Calculated properties

crystal  space group  case  experiment  functional  remark  result
Pb2VCl6  R-3  -  -  r2SCAN+U+rVV10  -  theoretical smallest direct gap 1.83 eV; theoretical band gap in the presence of spin-orbit coupling 1.27 eV
Pd2Cu3Zn4  C2/m  -  -  r2SCAN  -  plasma frequency 7.50 eV; RMS Fermi velocity 10.5 ×10⁵ m/s; figure of merit ρ0λ 9.55 ×10⁻¹⁶ Ω m²; lowest Drude plasma frequency 6.54 eV; largest principal value of ωp 8.39 eV; ρλ product along the best axis 7.85 ×10⁻¹⁶ Ω m²
GaPt2Pd8  No. 12  -  -  r2SCAN  -  real part ε1 of the complex permittivity for 633 nm light -17; imaginary part of the dielectric function at 633 nm 19
GaVO4  Cmcm  (011) surface, ending in 3 O over O, from the bulk band edges  -  r2SCAN  -  surface ionisation energy 8.70 eV
SnCu14Ni  No. 38  -  -  r2SCAN  -  N(EF) with SOC 0.32 per eV per atom
Na3Sc3Ga2N6  P-6  +1.6% biaxial strain in the (0001) plane  -  PBEsol  -  theoretical Eg 0.00 eV
PdMnBa2O6  No. 166  -  -  HSE06  -  max abs(m) in Mn atomic spheres 2.64 μB
Ga2PbO4  No. 40  -  -  r2SCAN  -  heat of formation -1.85 eV atom⁻¹
GaZnAgTe3  No. 8  -  -  r2SCAN+rVV10  -  lattice thermal conductivity along the a axis at room temperature from the Boltzmann transport equation with r2SCAN 2.70 W/m·K; lattice thermal cond. κ_latt ∥ b (T = 300 K, r2SCAN, Boltzmann eq.) 3.45 W/m·K; lattice thermal conductivity along the c axis at room temperature (BTE, r2SCAN) 2.56 W/m·K; Λ at κ_cum/κL = 0.5 (r2SCAN phonon BTE, 300 K) 72.3 nm; average lattice thermal conductivity κL at room temperature without isotope scattering (Boltzmann transport equation, r2SCAN) 2.97 W/m·K; fractional four-phonon contribution to the inverse lifetime of heat-carrying phonons at room temperature from Boltzmann transport theory at the r2SCAN level 25.0 %
TiV4Mo3  P4/mmm  -  -  r2SCAN  -  shear modulus μ 44.0 GPa; Young's modulus 122 GPa; Poisson ratio 0.39; mass per unit volume 7.71 g cm⁻³; bulk modulus of elasticity 188 GPa; A^U 2.4
Al4IrSrSi2  No. 123  -  -  r2SCAN  -  average Bader charge of Sr 1.34 e; average Bader charge of Ir -4.88 e; average Bader charge of Al 1.87 e; average Bader charge of Si -1.96 e
SiGe(100)/HfAl3 interface  -  -  -  r2SCAN with HSE06 band edges  this method failed its lab check  Schottky barrier height for electrons 0.39 eV; Schottky barrier height for holes 0.64 eV
AgZn2InTe4  I-42m  Sr on Ag's site, in the growth that favours it most  -  r2SCAN+rVV10 with HSE06 band edges  -  defect formation energy E^f for a mid-gap Fermi level 1.86 eV
Hg4CdZn2STe6  No. 8  -  -  PET-MAD-S 1.6 (machine-learned potential)  -  heat of formation -0.37 eV atom⁻¹
La2PbSnO6  R-3  -  -  HSE06+BSE  -  refractive index n at 589 nm with electron-hole interaction 2.321
ordered Ba0.5Sr1.5Mg  No. 123  -  -  r2SCAN  -  average Bader charge of Ba 0.31 e; average Bader charge of Sr 0.84 e; average Bader charge of Mg -1.41 e
MgBa2F6  No. 139  +0.75% shear strain between [001] and [100]  -  HSE06+BSE  -  binding energy of the lowest Q = 0 exciton 1.314 eV; refractive index n at 589 nm with electron-hole interaction 1.621
melt-quenched amorphous Se-Ge-Te (30 at.% Ge and 20 at.% Te, balance Se)  -  -  -  r2SCAN+rVV10  a learned potential made the glass; this method failed its lab check; its conductivities tend to be low  κAF at 100 K 0.126 W/m·K; κAF at 150 K 0.134 W/m·K; κAF at 200 K 0.137 W/m·K; κAF at 250 K 0.139 W/m·K; κAF at 400 K 0.141 W/m·K; κAF at 500 K 0.142 W/m·K
Y2Zn3Ge  Pmm2  -  -  r2SCAN  -  width of the hyperbolic region 0.00 eV; interband ε2 averaged over 800–2500 nm 29
akermanite dicalcium magnesium disilicate  -  -  C11 = 175 GPa (295 K, piezoelectric resonance), C13 = 66 GPa (295 K, piezoelectric resonance)  vdW-DF2  -  rigidity modulus μ of the isotropic aggregate 36.9 GPa; tensile modulus (isotropic) 97.1 GPa; isotropic Poisson ratio ν 0.317; elastic stiffness c11 146 GPa; elastic stiffness c12 81.3 GPa; elastic stiffness c13 47.2 GPa
B2 OsTi  -  -  -  rVV10  -  heat of formation -0.71 eV atom⁻¹
Gd3H2C3O11  P3  -  -  PBEsol, at the ground state's structure  -  estimated energy separation from the Ce³⁺ 5d state to the conduction band minimum 0.79 eV
PbSe  P63mc  -  -  r2SCAN + SOC  The undoped crystal's own electrons and holes change the coefficient by 10 μV/K or more up to 10¹⁸ per cm³ at 300 K, up to 10¹⁹ at 600 K and up to 10²⁰ at 900 K, and the second set's often at heavier doping and lower temperature too. Those values, of which some even have their sign reversed, hang on the gap, and on giving electrons and holes the same relaxation time. r2SCAN usually makes a gap too narrow. HSE06 gives these bands a gap of 0.11 eV  electrical conductivity per relaxation time σ/τ of the undoped material at room temperature 0.72 ×10¹⁸ per Ω m s; electrical conductivity per relaxation time σ/τ of the undoped material at 600 K 3.0 ×10¹⁸ per Ω m s; electrical conductivity per relaxation time σ/τ of the undoped material at 900 K 6.8 ×10¹⁸ per Ω m s
cesium tungstate  No. 62  -  -  HSE06  -  theoretical Eg 6.40 eV
ZnAmPO  No. 166  -  -  r2SCAN  -  electronic DOS at the Fermi energy 0.38 per eV per atom
ordered ScIn0.5Al0.5  No. 65  -  -  r2SCAN  -  3d orbital population per Sc atom (occupied states) 1.9; Sc 3d-band center vs. EF (occupied states) -1.52 eV; 5s orbital population per In atom (occupied states) 1.1; In 5s-band center vs. EF (occupied states) -6.14 eV; 5p orbital population per In atom (occupied states) 2.5; In 5p-band center vs. EF (occupied states) -2.68 eV
Ga2BaPo4  No. 97  -  -  r2SCAN+rVV10  -  density of states effective mass for electrons 0.19 mₑ; conduction band effective density of states Nc at room temperature 2.1e+18 cm^-3; E_CB2 − E_CB1 2.09 eV; hole effective mass mp* 0.26 mₑ; valence-band density-of-states effective mass 0.43 mₑ; valence band effective density of states Nv at room temperature 7e+18 cm^-3
tetragonal BiOBr(001) with a hexagonal MnSb(10-10) overlayer  -  -  -  r2SCAN+rVV10  -  shortest interatomic distance across the interface 3.69 Å
Ga2Au3Ba  No. 63  -  -  r2SCAN  -  atomic volume 22.0 Å3/atom
orthorhombic ThSe2(001)/rhombohedral ZnCO3(10-14) interface  -  -  -  r2SCAN+rVV10 with HSE06 band edges  -  barrier height for holes going from the film to the substrate 3.39 eV; barrier height for electrons going from the substrate to the film -1.40 eV
Ca2SiSe4  No. 62  bromine incorporated on the selenium sublattice, site 4c at 0.41 0.25 0.25  -  r2SCAN+rVV10 with HSE06 band edges  -  300 K emission peak width (FWHM) for capture of a VBM hole by the 0 charge state 0.51 eV
Ga5IrTi  No. 123  -  -  r2SCAN  -  electronic DOS at the Fermi energy 0.39 per eV per atom